## Sc2Ni2Al in C2/c
r²SCAN results
single-crystal elastic constant C44: 34.9 GPa
single-crystal elastic constant C55: 49.5 GPa
single-crystal elastic constant C66: 52.5 GPa
single-crystal elastic constant C15: -12.3 GPa
single-crystal elastic constant C25: 7.5 GPa
single-crystal elastic constant C35: -4.2 GPa

## Sn3BiTe4 (10-10) in R-3m, thickness t = 5.3 Å
LDA results
work function φ: 4.18 eV

## Cs2GaBSe4 in C2
r2SCAN+rVV10 results
electron effective mass at 12° from the normal to the ab plane: 0.48 mₑ
me* at 12° from a: 0.74 mₑ
conduction-band effective mass along b: 4.4 mₑ

## AgHgAsS3 in Cc
r²SCAN results
hole effective mass along [10−1]: 0.85 mₑ
effective mass of holes at an angle of 10° to [101]: 1.4 mₑ
hole effective mass along b: 2.9 mₑ

## TiNbMoPd in P4mm
r²SCAN results
imaginary dielectric function ε2 (interband only) at 0.5 eV: 78
imaginary dielectric function ε2 (interband only) at 0.75 eV: 48
imaginary dielectric function ε2 (interband only) at 1 eV: 44
imaginary dielectric function ε2 (interband only) at 1.25 eV: 36
imaginary dielectric function ε2 (interband only) at 1.5 eV: 36
imaginary dielectric function ε2 (interband only) at 2 eV: 36

## Mg6Pt2Au in P-3m1
r²SCAN results
imaginary dielectric function ε2 (interband only) at 3 eV: 7.2
imaginary dielectric function ε2 (interband only) at 5 eV: 3.5

## ZnIrF6 in R-3
r2SCAN shifted to the HSE06 gap results
calculated offset of the absorption onset above the band gap: 0.02 eV
direct contribution to the absorption coefficient at 589 nm: 0.00 per μm
ideal solar cell efficiency for a 0.5 μm thick absorber with direct absorption only: 9.7 %

## KNbS2 in P63/mmc
r²SCAN results
E above hull: 0.0 meV per atom
crystal binding energy relative to isolated atoms: 4.69 eV/atom
ρ_calc: 4.04 g/cc

## YMoN3 in Cmcm, 600 K
r²SCAN results
median vg of heat-carrying phonons along the direction of lowest κ: 2.5 km/s
median lifetime of phonons carrying heat along the worst-conducting direction: 7.0 ps

## HfRh6SiP3 in P-6
r²SCAN results
unscreened plasma energy of the conduction electrons: 2.12 eV
lowest principal unscreened plasma frequency: 1.58 eV
lowest bulk plasmon energy: 22.44 eV
solar absorptance at zero transmittance: 48 %
visible transmittance T_vis at a film thickness of 10 nm: 20 %
bandwidth of hyperbolic dispersion: 0.00 eV

## Ba4Ca3Mg in P4/mmm
r²SCAN results
single-crystal elastic constant C11: 20.8 GPa
single-crystal elastic constant C12: 6.3 GPa
single-crystal elastic constant C13: 11.5 GPa
single-crystal elastic constant C33: 14.4 GPa
single-crystal elastic constant C44: 13.5 GPa
single-crystal elastic constant C66: 5.5 GPa

## β-cesium tin triiodide (001), outermost layer half a layer of SnI2, subsurface CsI, from the bulk band edges
HSE06 results
surface ionization potential: 4.42 eV
measured: CsSnI3 (Pnma): surface ionisation energy = 5.63 eV (powder, He I UPS after Ar sputtering)

## Zn3Al5 in P-1
r²SCAN results
imaginary dielectric function ε2 (interband only) at 3 eV: 7.4
imaginary dielectric function ε2 (interband only) at 5 eV: 1.5

## HfMn6Si6 in P6/mmm
r²SCAN results
volume: 12.9 Å³/atom

## Sr3Ga5 in Cmcm
r²SCAN results
imaginary dielectric function ε2 (interband only) at 3 eV: 15
imaginary dielectric function ε2 (interband only) at 5 eV: 4.2

## silicon in C2/m
HSE06 results
calculated bandgap: 0.81 eV
measured: Si (diamond-type): band gap = 1.1 eV (indirect)